First-principles data

Compound	Space group	expt.	Functional	Result
perovskite CsCdF₃	-	-	PBEsol	lowest optical phonon frequency at Γ (imaginary shown as negative) 76.02 cm-1; average linear thermal expansion coefficient at 300 K 13.81 ppm/°C; Grüneisen parameter at 300 K 1.196; molar heat capacity at constant pressure and 300 K 117.95 J/(mol K); S(298.15 K) 184.55 J/(mol K)
Hf₂ZrC₂N	I4mm, no. 107	-	PBEsol	lowest optical phonon frequency at Γ (imaginary shown as negative) 136.3 cm-1; average linear thermal expansion coefficient at 300 K 5.507 ppm/°C; Grüneisen parameter at 300 K 1.643; molar heat capacity at constant pressure and 300 K 115.74 J/(mol K); S(298.15 K) 117.30 J/(mol K)
GeSi7	R3m	-	PET-OMAD-S (machine-learned potential)	lowest optical phonon frequency at Γ (imaginary shown as negative) 70.24 cm-1; average linear thermal expansion coefficient at 300 K 2.570 ppm/°C; linear thermal expansion coefficient perpendicular to the c axis at 300 K 2.833 ppm/°C; linear thermal expansion coefficient parallel to the c axis at 300 K 2.045 ppm/°C; Grüneisen parameter at 300 K 0.392; molar heat capacity at constant pressure and 300 K 164.24 J/(mol K)
copper thallium selenide CuTlSe₂	I4̄2d, no. 122	standard entropy = 176.1 J/(mol K) (298 K, EMF with Cu4RbCl3I2 solid electrolyte)	PET-OMAD-S (machine-learned potential)	lowest optical phonon frequency at Γ (imaginary shown as negative) 44.70 cm-1; average linear thermal expansion coefficient at 300 K 8.745 ppm/°C; Grüneisen parameter at 300 K 0.906; molar heat capacity at constant pressure and 300 K 97.00 J/(mol K); S(298.15 K) 172.64 J/(mol K)
WAlB MAB phase	-	-	PET-OMAD-S (machine-learned potential)	lowest optical phonon frequency at Γ (imaginary shown as negative) 132.2 cm-1; average linear thermal expansion coefficient at 300 K 6.687 ppm/°C; Grüneisen parameter at 300 K 1.576; molar heat capacity at constant pressure and 300 K 58.86 J/(mol K); S(298.15 K) 58.23 J/(mol K)
L12 TaRh₃	-	-	PBEsol	lowest optical phonon frequency at Γ (imaginary shown as negative) 131.8 cm-1; average linear thermal expansion coefficient at 300 K 7.094 ppm/°C; Grüneisen parameter at 300 K 2.246; molar heat capacity at constant pressure and 300 K 96.96 J/(mol K); S(298.15 K) 127.20 J/(mol K)
AgAl intermetallic	P3̄m1, no. 164	-	PBEsol	lowest optical phonon frequency at Γ (imaginary shown as negative) 57.29 cm-1; average linear thermal expansion coefficient at 300 K 18.70 ppm/°C; linear thermal expansion coefficient perpendicular to the c axis at 300 K 19.68 ppm/°C; linear thermal expansion coefficient parallel to the c axis at 300 K 16.74 ppm/°C; Grüneisen parameter at 300 K 2.335; molar heat capacity at constant pressure and 300 K 49.36 J/(mol K)
CaZn₅ intermetallic	P6/mmm, no. 191	-	PBEsol	lowest optical phonon frequency at Γ (imaginary shown as negative) 74.89 cm-1; average linear thermal expansion coefficient at 300 K 20.63 ppm/°C; linear thermal expansion coefficient perpendicular to the c axis at 300 K 23.66 ppm/°C; linear thermal expansion coefficient parallel to the c axis at 300 K 14.59 ppm/°C; Grüneisen parameter at 300 K 1.867; molar heat capacity at constant pressure and 300 K 150.00 J/(mol K)